LiTiTe2 (lithium titanium telluride) (P-3m1); DFT (r2SCAN); cell length a 4.001 Å; lattice parameter c 6.900 Å; crystallographic density D_x 5.382 g/cc; average distance from each atom to its closest neighbor 2.858 Å; separation of the closest pair of atoms 2.833 Å
YTe3 (yttrium telluride) (Cmcm); MS2; cell length a 4.291 Å; lattice constant b 25.912 Å; lattice parameter c 4.294 Å
SnWS2Te2 (Cm), As substitutional on Te (9-fold site), 1 of 12 replaced; r2SCAN+rVV10 (remark: doubtful: the cells may differ in a second way, such as a distortion that only some of them made, so their differences needn't come from the stated change); cell length a 13.33 Å; lattice constant b 3.413 Å; lattice parameter c 6.810 Å; change in average atomic volume -0.058 %
CaC2-type BaO2, -1.5% (110) biaxial strain; hybrid DFT (HSE06); cell length a 3.794 Å; lattice parameter c 6.756 Å; crystallographic density D_x 5.783 g/cc; average distance from each atom to its closest neighbor 1.858 Å; shortest bond length from Ba to its first coordination sphere 2.646 Å; d_max from Ba to its first coordination shell 2.813 Å; vs expt.: unstrained BaO2 (C11, I4/mmm): a = 3.806, c = 6.841 Å; unstrained BaO2 (tetragonal, I4/mmm): density 5.43 g/cm³
Cs6TeSO8F2 (F-43m), -3% (111) biaxial strain; hybrid DFT (HSE06); cell length a 12.07 Å; crystallographic density D_x 4.253 g/cc; average distance from each atom to its closest neighbor 2.230 Å; shortest bond length from S to its first coordination sphere 1.476 Å; d_max from S to its first coordination shell 1.476 Å; perpendicular strain ε_⊥ along the (111) normal 2.373 %
ordered GeAs0.25P0.75 (I4mm); DFT (r2SCAN); cell length a 5.065 Å; lattice parameter c 11.52 Å; crystallographic density D_x 5.151 g/cc; average distance from each atom to its closest neighbor 2.404 Å; shortest bond length from As to its first coordination sphere 2.472 Å; d_max from As to its first coordination shell 2.589 Å
Nb8Mn (Fmmm), at 4 GPa; DFT (r2SCAN); cell length a 4.572 Å; lattice constant b 9.717 Å; lattice parameter c 13.62 Å; crystallographic density D_x 8.763 g/cc; average distance from each atom to its closest neighbor 2.717 Å; mean bond length between the Mn site and its 8 nearest neighbours 2.735 Å
TaCl3 (tantalum chloride) (C2/m); vdW-DF-cx; cell length a 6.116 Å; lattice constant b 9.765 Å; lattice parameter c 6.437 Å; β 106.16 °
intermetallic CaYZn4 (F-43m); DFT (r2SCAN); cell length a 7.708 Å; crystallographic density D_x 5.663 g/cc; average distance from each atom to its closest neighbor 2.870 Å
intermetallic Mo2PtNi (Pmm2); DFT (r2SCAN); cell length a 2.684 Å; lattice constant b 4.357 Å; lattice parameter c 4.834 Å; crystallographic density D_x 13.09 g/cc; average distance from each atom to its closest neighbor 2.674 Å
Na3AlF6 (sodium aluminum fluoride) (P21/c); BEEF-vdW; cell length a 5.500 Å; lattice constant b 5.708 Å; lattice parameter c 9.642 Å; β 124.60 °; vs expt.: a = 5.392, b = 5.601, c = 7.756 Å (monoclinic alpha phase, powder, 5 K, P21/n setting, neutron diffraction, on the paper's own axes)
B2 AgLa; HSEsol; cell length a 3.789 Å; vs expt.: a = 3.815 Å (295 K)
He (P63/mmc); HSE06+D3 (remark: doubtful: two programs disagree under rVV10); cell length a 2.611 Å; lattice parameter c 4.518 Å; crystallographic density D_x 0.498 g/cc; average distance from each atom to its closest neighbor 2.611 Å
AuSnSb (gold tin antimonide) (P3m1), under 3 GPa; DFT (r2SCAN); cell length a 4.051 Å; lattice parameter c 5.043 Å; crystallographic density D_x 10.13 g/cc; average distance from each atom to its closest neighbor 2.777 Å; shortest bond length from Sb to its first coordination sphere 2.774 Å; d_max from Sb to its first coordination shell 2.774 Å
ZrSeS (P3m1); HSE06+D3; cell length a 3.676 Å; lattice parameter c 5.791 Å
intermetallic Ti2W (I4/mmm), +1.5% (001) biaxial strain; DFT (r2SCAN); cell length a 3.271 Å; lattice parameter c 9.368 Å; crystallographic density D_x 9.261 g/cc; average distance from each atom to its closest neighbor 2.722 Å; shortest bond length from Ti to its first coordination sphere 2.722 Å; perpendicular strain ε_⊥ along the (001) normal -2.114 %